Computed values

Ga₄FeSc₂Ge₂ in I4/mmm by LDA -> DOS within ~0.2 eV of EF 0.397 states/eV per atom
CrAlCu₂O₄ in P3̄m1 by r2SCAN+U -> nearest-neighbour Cu–O distance 1.84 Å, nearest-neighbour Al–O distance 1.92 Å, nearest-neighbour Cr–O distance 1.97 Å
CuWO4 in P-1, at 300 K by r²SCAN -> κ_lat (a axis) 4.9 W/mK, κL,b 6.6 W/mK, κ_lat (c axis) 6.0 W/mK
Nb₂Cr₃Mn₃O₁₆ in P1 by r2SCAN+U -> magnetization M 0.7 Bohr magnetons per atom
YInO3 in Pnma, (001) surface, 5.5 Å film by HISS -> E_vac − E_VBM 7.3 eV
SnCoZnF₆ in P312 by r2SCAN+U -> highest spin moment in any atom-centred sphere 2.65 μB
AuSbO₃ in C2/m by r²SCAN -> density of states at the Fermi energy 0.031 per eV per atom
YZnPO in R-3m by r²SCAN -> optical permittivity ε_opt 7.65, lattice contribution to the permittivity ε_latt 10.1, refractive index n 2.77, refractive index anisotropy (Δn) 0.161, reflectance in the transparent region below the gap 0.220, electronic polarizability αe 10.8 Å³ per formula unit
BaEr2ZnO5 in Pnma by r²SCAN -> bulk elastic modulus 146 GPa
Ni₁₅CoGe₄ in P4/mmm by r²SCAN -> avg. Bader vol. (Co) 10.4 Å3, avg. Bader vol. (Ni) 10.6 Å3, avg. Bader vol. (Ge) 12.3 Å3
PbVO3 in P4mm by HSE06 -> optical permittivity ε_opt 5.15, refractive index n 2.27, refractive index anisotropy (Δn) 0.028, reflectance in the transparent region below the gap 0.151, electronic polarizability αe 9.50 Å³ per formula unit
Ni₇B₃ in P6₃mc, Cᵢ by r²SCAN -> binding energy for single-C insertion -2.02 eV, excess volume of the cell with one added C atom over the pristine cell 8.0 Å3, change in total cell magnetisation on addition of one carbon atom 0.00 μB
Th₂S₅ in Pbcn, Se_S, Wyckoff 8d, x = 0.1, y = 0.4, z = 0.15 by HSE06 -> (0/2+) transition level above the valence band 0.20 eV, (0/2+) transition level below the conduction band 2.54 eV
AuPd₄Ca₅ in P4/mmm by HSE06 (remark: doubtful) -> DOS within ~0.2 eV of EF 0.299 states/eV per atom
BiCuW2O8 in P-1, Sn on Bi's site, in the growth that favours it most by r2SCAN with HSE06 band edges -> defect formation enthalpy with the Fermi energy at midgap 1.15 eV
Ni₂Zr₃Ge₄ in C2/m by r²SCAN -> 11 component of the elastic stiffness tensor in Voigt notation 192 GPa, 12 component of the elastic stiffness tensor in Voigt notation 136 GPa, 13 component of the elastic stiffness tensor in Voigt notation 78.0 GPa, 22 component of the elastic stiffness tensor in Voigt notation 238 GPa, 23 component of the elastic stiffness tensor in Voigt notation 94.3 GPa, 33 component of the elastic stiffness tensor in Voigt notation 266 GPa
ordered Cd₀.₅Zn₀.₅GeO₃ in R3 by HSE06 -> formation energy -1.5 eV/atom
trirutile Ta₂MgO₆, Cu_Mg, on 1 of 4 sublattice sites by HSE06 (remark: doubtful) -> computed max. energy gap near EF 3.311 eV [experimental value: undoped Ta2MgO6 (P42/mnm): band gap 4.28 eV (absorption edge in optical transmission)]
ordered Ge₀.₅Si₀.₅C in P6̄m2, under uniaxial strain of -1% in the [112̄0] direction by rev-vdW-DF2 -> strain energy 2.040 meV per atom, axial stress under uniaxial loading (tensile positive) -4.258 GPa
AuIr₂Y₃ in P4/mmm by r²SCAN -> nearest-neighbour Y–Ir distance 2.95 Å, nearest-neighbour Y–Au distance 3.11 Å
SmAgSi in P-62m by r²SCAN -> L* 75, a* 0.00, CIE 1976 b* coordinate -3, C* value in CIELAB color space 3
Sc₈GeAs₅ in I4̄, P_As (site 1 of 2), on 1 of 10 sublattice sites by r2SCAN+rVV10 -> substitution energy -0.2 eV
Mo₂Nb₂Ta in Cmcm by r²SCAN -> nearest-neighbour Nb–Mo distance 2.74 Å, nearest-neighbour Ta–Mo distance 2.75 Å
Ta₂Ba₂O₇ in Cmcm, n-type carriers by HSE06 + spin-orbit coupling -> largest ratio of power factor to scattering time at 300 K with a thermopower of at least 100 μV/K in magnitude 4.8 ×10¹⁰ W/(m K² s)
ZrLiNaSe₃ in C2/m, -0.8% (001) biaxial strain by r²SCAN -> volume per atom 22 A^3/atom
amorphous strontium-titanium-oxygen (20 at.% Sr, 20 at.% Ti and 60 at.% O), Nᵢ, site-averaged by HSE06 (remark: this method failed its lab check; a learned potential made the glass) -> effective Hubbard U in charge state 0 0.36 eV, effective Hubbard U in charge state -1 0.97 eV, effective Hubbard U in charge state -2 -1.12 eV
MgCd3S3Te in Pmn21, on the lattice of MgHg3S3Te by HSE06 -> lowest zone-center optical phonon frequency (negative if imaginary) 39.02 cm^-1
cubic ZnKF₃ by BLYP+D3(BJ) (remark: doubtful: it includes the strain energy of another functional's geometry) -> formation energy -2.8 eV/atom
Sr₃As₂O₈ in R3̄m by r²SCAN -> CBM effective mass 0.43 m_0
ordered TiTa₀.₅Nb₀.₅Al₅Hg in Pmm2, short dopant–dopant distance by r2SCAN+rVV10 (remark: doubtful: it includes the strain energy of another functional's geometry) -> E_int of the pair (< 0 for attraction) -0.877 eV
LiNbO₂ (0001)/ferroelectric orthorhombic HfO₂ (210) heterojunction by r2SCAN+rVV10 with HSE06 band edges -> valence band offset (LiNbO₂ relative to HfO₂) 3.78 eV, conduction band offset (LiNbO₂ relative to HfO₂) 0.0958 eV
AlNaP₂O₇ in P2₁/c, n-type carriers by HSE06 + spin-orbit coupling -> peak thermoelectric power factor per relaxation time at 300 K 3.0 ×10¹⁰ W/(m K² s), peak thermoelectric power factor per relaxation time at 600 K 8.1 ×10¹⁰ W/(m K² s), peak thermoelectric power factor per relaxation time at 900 K 15 ×10¹⁰ W/(m K² s)